[DFT (r2SCAN)] C15 NpFe₂: mean atomic volume = 15.7 A^3/atom [experiment: volume = 15.19 Å³/atom (diffraction)]
[G0W0@r2SCAN] BaY₂MgO₅ (space group Immm, no. 71): calculated Eg^QP (G₀W₀) = 5.10 eV
[DFT (r2SCAN)] ErPt₂Si (space group Pnma, no. 62): L* value = 76, color coordinate a* = -1, CIE b* = 2, CIELAB chroma C* = 2
[DFT (r2SCAN)] Sc6MoO12 (space group R-3): in-plane (ab) hole effective mass = 4.2 mₑ, hole effective mass along c = 1.6 mₑ
[DFT (r2SCAN)] Mg₈PtCu₂ (space group C2/m, no. 12): ΔEf = -0.22 eV atom⁻¹
[DFT (r2SCAN)] InGaZnO₄ glass, H-for-O substitution, mean over sites, Fermi level at the valence band's top, against H2 molecules and O2 molecules (remark: the same calculation in HSE06 failed its lab check; a learned potential made the glass): ΔEf (charge state +1) = 1.79 eV
[r2SCAN with HSE06 band edges] Cu₂GaBS₄ (space group I4̄, no. 82), Cu monovacancy, site 2c at 0 0.5 0.25, in the growth that favours it most: formation energy E_f of the defect with charge 0 for a Fermi level at the top of the valence band = 0.83 eV, formation energy E_f of the defect with charge -1 for a Fermi level at the top of the valence band = 1.00 eV
[r2SCAN with HSE06 band edges] Ta/Cd₂SeTe (110) metal-semiconductor junction (remark: this method failed a lab check: a barrier's change between two contacts on one III–V crystal; this method failed a lab check: a barrier's change between two nitrides or other such compounds on Si or Ge): ΦBn = -0.36 eV, ΦBp = 1.45 eV